Computed values

A dilute Zn solute in AlB2-type YB2 in P6/mmm was studied in r²SCAN (remark: it replaces B; with a chemical potential of -0.94 eV for the replaced atom), where its dissolution energy from the elemental solute equals 0.98 eV. A (150)-oriented surface of Th2NiC in No. 63 (spin-restricted) was studied in r²SCAN, where its surface energy σ equals 1.39 J/m². Al2TiO5 in P-1 was studied in r2SCAN, harmonic, where its highest r2SCAN phonon frequency equals 932 cm^-1, its wavenumber of the lowest-lying phonon that doubles the primitive unit cell at the r2SCAN level (negative for an unstable mode) equals 124 cm^-1 and its ratio of upper to lower edge energy of the lowest-energy phonon gap with the r2SCAN meta-GGA (taken as 1 if gapless) equals 1. Within r2SCAN+U+rVV10 shifted to the HSE06 gap, TlCaMnBr6 in No. 147 is found to have a static index of refraction (electronic only) of 2.39, a high-frequency dielectric constant ε_∞ of 5.69, a refractive index at 589 nm of 1.75, an optical birefringence (λ → ∞) of 0.105, a birefringence value (Δn) at λ = 589 nm of 0.444 and a direct-transition absorption onset at α = 1 × 10⁴ cm⁻¹ of 1.09 eV. Bi3O4Cl in C2/c was studied in r²SCAN, where its elastic constant C44 equals 23.5 GPa, its elastic constant C55 equals 18.1 GPa, its elastic constant C66 equals 21.8 GPa, its elastic constant C15 equals 1.1 GPa, its elastic constant C25 equals 3.6 GPa and its elastic constant C35 equals -12.5 GPa. PbInBr2Cl in Cmcm was studied in r2SCAN shifted to the HSE06 gap with spin–orbit coupling, where its refractive index at 589 nm for light polarized along a equals 2.67, its RI at 589 nm (along b) equals 2.53 and its refractive index n_c at 589 nm equals 2.42. Within r²SCAN, CaZnSi in No. 194 is found to have a formation energy from the elements of -0.53 eV/atom. Within HSE06, ScAsO4 in No. 88 is found to have a calculated bandgap of 5.67 eV. PtSe in No. 84 was studied in r²SCAN, where its low-frequency dielectric constant equals 20.1. ScIrRh2 in No. 123 was studied in PBEsol+DMFT, where its max. long-lived d moment (PM state) equals 0.076 μB, its maximum equal-time d-shell moment equals 1.239 μB and its quasiparticle mass renormalization equals 1.083. Within r²SCAN, Ag6Mo10O33 in No. 2 is found to have a formation energy from the elements of -1.74 eV/atom. RbBa2PaO5 in No. 71 was studied in r²SCAN, where its calculated smallest same-k valence-to-conduction gap with SOC equals 3.26 eV. Within r²SCAN, FePd2Pt2 in No. 139 is found to have an elastic constant C11 of 353 GPa, an elastic constant C12 of 115 GPa, an elastic constant C13 of 170 GPa, an elastic constant C33 of 280 GPa, an elastic constant C44 of 86.4 GPa and an elastic constant C66 of 39.8 GPa. Nb2VSi2 in No. 127 was studied in r²SCAN, where its R at λ = 450 nm equals 49 %, its R at λ = 550 nm equals 51 %, its R at λ = 633 nm equals 55 % and its R at λ = 650 nm equals 55 %. SrHOBr in No. 186 was studied in optB88-vdW, where its volume per atom equals 20.2 A^3/atom. C2HgN2 in No. 122 was studied in rVV10, where its volume per atom equals 20.3 A^3/atom. When it is measured, the volume is 20.90 Å³/atom (diffraction).